Tl2MoO4 (#5); r²SCAN+rVV10; volume: 19 Å³/atom [measured: Tl2MoO4 (P-3m1): volume = 19.68 Å³/atom (350 K, diffraction)]
trippkeite CuAs2O4; r2SCAN; theoretical least direct gap: 1.84 eV
Ni2AsSe (#187); PBE; density: 7.49 g/cm³; cohesive energy: 4.03 eV/atom; states at Fermi level: 0.66 per eV per atom
rock salt LaSb; LDA; volume: 33 Å³/atom [measured: volume = 34.35 Å³/atom (diffraction)]
B3NAsSb (#156); PBE; density of states within about 0.2 eV of the Fermi level: 0.104 states/eV per atom
Li6GeSi2O9 (Cmc21); r2SCAN; volume: 10 Å³/atom
CaCl2-type CaBr2; GW (G0W0 from PBE); theoretical band gap: 6.8 eV
SrTiTeO6 (#149); r2SCAN; density: 4.76 g/cm³; energy above competing phases: -39 meV/atom; cohesive energy: 5.32 eV/atom
Fe2Ni2PdPt3 (Pmmm); r2SCAN; density: 14.20 g/cm³; energy above competing phases: 10 meV/atom; cohesive energy: 5.23 eV/atom; states at Fermi level: 0.57 per eV per atom
Bi2ZnTiO6 (#146); HSE06; volume: 13 Å³/atom
ZrSnS4 (110) surface (#74), 5.1 Å film; HSE06@PBE; theoretical band gap: 1.9 eV
hcp Os, -0.8% biaxial strain in the (0001) plane; PBEsol; resistivity at 300 K: 6 μΩ cm [measured: unstrained Os (hexagonal close packed, P63/mmc): resistivity = 9.5 μΩ cm (293 K)]